## hexagonal xenon (Xe) (space group P6$_3$/mmc, #194), at 1.5 GPa
vdW-DF3-opt1 results
mean atomic volume: 46.1 Å³/atom

## GaV$_2$N MAX phase
DFT (r2SCAN) results
mean atomic volume: 11.8 Å³/atom

## tetragonal Pd-Ag-Cd compound Pd$_2$AgCd$_3$ (space group P4/mmm, #123)
DFT (r2SCAN) results
mean atomic volume: 17.5 Å³/atom

## NbIr3 (space group Pm-3m), +3% uniaxial strain along [111]
DFT (PBEsol) results
mean atomic volume: 14.9 Å³/atom
measured: unstrained NbIr3 (Pm-3m): volume = 14.72 Å³/atom (diffraction)

## trigonal Ag$_3$La$_{12}$TlGe$_4$S$_{28}$ (space group P3, #143)
r2SCANh results
mean atomic volume: 23.5 Å³/atom

## orthorhombic W-Ga compound WGa$_3$ (space group Immm, #71)
DFT (r2SCAN) results
mean atomic volume: 15.1 Å³/atom

## orthorhombic yttrium orthotantalate (YTaO$_4$) (space group Cmc2$_1$, #36)
DFT (r2SCAN) results
mean atomic volume: 13.1 Å³/atom
measured: YTaO4 (P2/c): volume = 12.22 Å³/atom (diffraction)

## tetragonal yttrium nickel antimonide Y$_5$Ni$_2$Sb (space group I4/mcm, #140)
DFT (PBEsol) results
mean atomic volume: 23.5 Å³/atom

## cubic Ru-Ag compound RuAg (space group Pm-3m, #221)
optB88-vdW results
mean atomic volume: 15.8 Å³/atom

## δ-SnAu (space group P6$_3$/mmc, #194), -0.5% uniaxial strain along [0001]
PET-MAD-S 1.6 (machine-learned potential) results
mean atomic volume: 22.9 Å³/atom
measured: unstrained SnAu (P63/mmc): volume = 22.35 Å³/atom (diffraction)

## monoclinic silicon(IV) oxide (SiO$_2$) (space group P2$_1$/c, #14), -1.5% biaxial strain in the (100) plane
non-SCC DFTB (tight binding) results
mean atomic volume: 13.1 Å³/atom
measured: unstrained SiO2 (P3221): volume = 12.55 Å³/atom (diffraction)

## trigonal Ni-Co-Al compound Ni$_2$CoAl$_3$ (space group P3m1, #156)
DFT (r2SCAN) results
mean atomic volume: 12.6 Å³/atom

## Pd32N (space group P-43m), no spin
DFT (r2SCAN) results
mean atomic volume: 14.8 Å³/atom

## monoclinic Pd-Pt-Ni compound Pd$_3$PtNi$_6$ (space group Pm, #6)
DFT (r2SCAN) results
mean atomic volume: 12.6 Å³/atom

## hexagonal Ca-Ir-Ga compound CaIr$_3$Ga$_2$ (space group P6/mmm, #191)
DFT (r2SCAN) results
mean atomic volume: 17.2 Å³/atom

## Ag$_4$CdTb (space group F$\bar{4}$3m)
DFT (r2SCAN) results
mean atomic volume: 19.9 Å³/atom

## monoclinic Na$_3$N$_2$H$_3$ (space group Pm, #6)
DFT (r2SCAN) results
mean atomic volume: 12.4 Å³/atom

## monoclinic Al$_{13}$Fe$_4$
DFT (r2SCAN) results
mean atomic volume: 14.1 Å³/atom

## monoclinic aluminum plutonium oxide Al$_4$Pu$_4$O$_{11}$ (space group Pm, #6)
r2SCAN+U results
mean atomic volume: 11.1 Å³/atom

## CoNi15Al4 (space group P4/mmm)
DFT (r2SCAN) results
mean atomic volume: 10.9 Å³/atom

## tetragonal Ag-Au-In compound Ag$_{15}$AuIn$_4$ (space group P4/mmm, #123)
DFT (r2SCAN) results
mean atomic volume: 18.1 Å³/atom

## Ca3Ag4Zn2 (space group C2/m)
DFT (r2SCAN) results
mean atomic volume: 22.7 Å³/atom

## rhombohedral Mn$_7$CoLa$_3$Ca$_4$O$_{24}$ (space group R3, #146)
hybrid DFT (HSE06) results
mean atomic volume: 10.7 Å³/atom

## Sr6CoRh3 (space group P63/mcm)
DFT (r2SCAN) results
mean atomic volume: 36.1 Å³/atom